DFT results

According to r2SCAN with HSE06 band edges, Si incorporated on the Al sublattice in AlGa7O12 [P-1] (at the allowed chemical potentials that minimize its formation energy) has a formation energy (charge +1, Fermi level at VBM) of -2.30 eV and a formation energy (charge 0, Fermi level at VBM) of 2.04 eV.
According to r2SCAN+SOC, NiAs-type CuSn (+1% (0001) biaxial strain) has an atomic volume of 18.8 Å³ per atom. In experiments on unstrained CuSn (P63/mmc), the volume is 19.33 Å³/atom (diffraction).
At the PBEsol+DMFT level, Al3RuMo2 [P63/mmc] shows a maximum long-time d-shell magnetic moment in the paramagnetic phase of 0.098 Bohr magnetons, a largest equal-time local magnetic moment of any d shell of 1.792 Bohr magnetons and an effective mass enhancement of 1.116.
At the r²SCAN level, NbTiYO6 [P21/c] shows a ratio of bulk to shear moduli (K/G) of 2.09, a speed of longitudinal sound waves of 7.27 km/s, a transverse wave speed c_T of 3.93 km/s, an average sound speed v_avg of 4.39 km/s, a T_D of 575 K and a κ_ph,min of 1.6 W m⁻¹ K⁻¹.
At the r²SCAN level, Pa2CeCaO8 [I-4m2] shows a ⟨q_Bader⟩(Ca) of 1.61 e, a ⟨q_Bader⟩(Ce) of 2.40 e, a ⟨q_Bader⟩(Pa) of 2.98 e and a ⟨q_Bader⟩(O) of -1.25 e.
At the r2SCAN+rVV10 level, AlN2H6F3 [C2/m] shows an E(VB) − E(VB−1) of 0.77 eV.
At the HSE06+D3 level, C2H10BN [P21/c] (remark: doubtful) shows a hole effective mass (harmonic mean over directions) of 2.763 m_0.
According to r²SCAN, In2CaO4 [Fd-3m] has a temperature coefficient of the band gap at 300 K of -0.66 meV/K, a zero-point motion correction to the bandgap of -396 meV, a band-gap renormalisation ΔE_g at T = 300 K of -497 meV, a temperature-induced bandgap shift from 0 K to 300 K of -101 meV and an average electronic contribution to the dielectric constant of 3.70.
At the r2SCAN+U level, Ra2Cu2VF12 [P-1] shows a calculated bandgap energy of 0.94 eV.
According to HSE, a complex of Si incorporated on the In sublattice and Zn incorporated on the In sublattice in bixbyite In2O3 [Ia-3] (remark: the host may rearrange around Si_In–Zn_In(+2)) has a M_tot (q = +2) of 2 Bohr magnetons.
According to HSE06+SOC, Cd0.875Mg0.125Se/CdSe0.6875Te0.3125 on CdSe0.6875Te0.3125(110) has a conduction band discontinuity ΔE_c (positive if higher in the second layer) of 0.096 eV, a valence band discontinuity ΔE_v (positive if higher in the first layer) of -0.380 eV, a calculated bandgap of the first layer of 1.426 eV and a calculated bandgap of the second layer of 1.142 eV.
According to r2SCAN+rVV10, SrBaAs [P21/m] has a principal EFG component V_zz at the As site of 3.31 ×10²¹ V/m², an EFG asymmetry parameter η at the As site of 0.03, a magnitude of the As quadrupole coupling constant of 24.9 MHz and a highest nuclear quadrupole resonance frequency of arsenic of 12.5 MHz.
According to r²SCAN, Ga5N4 [P3m1] has a calculated density of 6.01 g/cm³, an energy above the lowest-energy combination of other phases of 98 meV per atom, a cohesive energy of 4.19 eV per atom and a density of states at the Fermi energy of 0.06 per eV per atom.
At the r2SCAN+SOC level, Bi2Pd3S2 [I213] (remark: The undoped crystal's own electrons and holes change the coefficient by 10 μV/K or more up to 10²¹ per cm³ at 300 K, up to 10²¹ at 600 K and up to 10²¹ at 900 K, and the second set's often at heavier doping and lower temperature too. Those values, of which some even have their sign reversed, hang on the overlap, and on giving electrons and holes the same relaxation time. r2SCAN can close a real gap) shows an intrinsic carrier concentration at 300 K of 1.3e+21 cm^-3, an intrinsic carrier concentration at 600 K of 1.4e+21 cm^-3 and an intrinsic carrier concentration at 900 K of 1.5e+21 cm^-3.
According to r2SCAN+rVV10, SnKRbS3 [P-1] has an energy above the convex hull of 0.0 meV per atom, a cohesive energy of 3.52 eV per atom, a calculated density of 3.06 g/cm³ and a formation energy with SOC of -1.111 eV per atom.
At the HSE level, Ge2ZrTiO8 [Imm2] shows an atomic volume of 10.4 Å³ per atom.
According to GGA-PBEsol, a neutral vacant Sr site (next to 4 Ge and 3 Ir) in IrSr2Ge [Amm2] (32-site supercell) has a density of states within about 0.4 eV of the Fermi energy of 0.570 states/eV per atom.
At the DD-RSH-CAM level, Cl on S's site in SiS2 [P21/c] (site 4e at 0.25 0.14 0.49) (remark: further charges may be stable) shows a (1−/1+) charge transition level above the VBM of 3.10 eV and a (1−/1+) charge transition level below the CBM of 1.85 eV.
According to r²SCAN, Sr3Rh2Ga [Pnma] has a number of electrons in occupied 4d states per Rh atom of 8.9, a Rh 4d-band center vs. E_F (occupied states) of -1.74 eV, a number of electrons in occupied 4s states per Ga atom of 1.5, a Ga 4s-band center vs. E_F (occupied states) of -6.62 eV, a number of electrons in occupied 4p states per Ga atom of 2.3 and a Ga 4p-band center vs. E_F (occupied states) of -2.53 eV.
At the GGA-PBEsol level, NiFr2F6 [Fm-3m] (+1.5% (001) biaxial strain) (remark: doubtful) shows an electron band mass of 5.35 m_0.
According to rev-vdW-DF2, NaKS [Pnma] has a calculated direct band gap of 1.497 eV.
At the r2SCAN+SOC level, the (001) surface of Au4Ag3In2 [C2/m] (8.4 Å film) shows a workfunction of 4.34 eV.
At the GGA-PBEsol level, Al2CoLaMg [P4/mmm] shows a lowest optical-branch frequency at the BZ center (negative for an imaginary mode) of 84.78 cm-1.
At the r²SCAN level, Ga2Rh3Ti3 [R3m] shows a net magnetic moment μ of 0.37 μB per atom.